At the r²SCAN level, Cs2NaAg3F12 (R-3) shows an electron band mass of 41.00 mₑ. At the r²SCAN level, Ca2Pb3(AsO4)3Cl (P63/m) shows a V/N of 15.3 A^3/atom. As measured, it has a volume of 15.23 Å³/atom (diffraction). According to r²SCAN, Pd2AuF8 (C2/m) has a d ln M/d ln V of -0.28 and an inverse volume compressibility of 37.5 GPa. According to SevenNet-l3i5 (machine-learned potential), Ca6Sn2O (Fm-3m) has a lowest optical phonon frequency at Γ (imaginary shown as negative) of -30.64 cm-1. At the r²SCAN level, RbH2PO2 (Pnma) shows a K/μ of 2.74, a longitudinal elastic wave velocity (vl) of 2.98 km/s, a shear sound velocity of 1.48 km/s, a mean sound velocity vm of 1.66 km/s, a ΘD of 196 K and a minimum lattice thermal conductivity of 0.52 W/m·K. At the r²SCAN level, In5Sn4Bi (P4/mmm) shows a DOS at EF of 0.49 per eV per atom. At the r²SCAN level, GaAlSb2 (P-4m2) shows a Fröhlich polaron binding energy Ep (hole) of 3 meV and an electron polaron binding energy (Fröhlich model) of 2 meV. At the GGA-PBEsol level, InAl4NAs4 (R3m) shows a lowest optical phonon frequency at Γ (imaginary shown as negative) of 43.02 cm-1. According to r²SCAN, Mg2Rh3Te (P-3m1) has a Rh-site μ_spin magnitude (incl. SOC) of 0.22 μ_B and a total spin magnetic moment with spin-orbit coupling of 0.65 μB per formula unit. According to r²SCAN+rVV10, NiMnS4 (C2/m) (T = 600 K) (remark: metallic, and in good metals electrons carry most of the heat; the lattice part leaves out scattering by electrons, so may be too high) has a phonon thermal conductivity along the a axis of 5.6 W/m·K, a κL,b of 27 W/m·K and a c-axis phonon thermal conductivity kph of 21 W/m·K. At the r²SCAN+rVV10 level, ZnBeTe2 (Pmn21) shows an energy above the ground-state hull of 13 meV per atom, an E_coh per atom of 3.13 eV per atom, a D_calc of 5.45 g/cm3 and a ΔEf with SOC of -0.475 eV per atom. According to r²SCAN, Nb4Rh5In (P4/mmm) has an elastic shear modulus of 83.5 GPa, a Young's modulus of 222 GPa, a Poisson coefficient of 0.33, a D_calc of 10.5 g/cm3, an inverse volume compressibility of 220 GPa and an elastic anisotropy index Aᵁ of 0.65.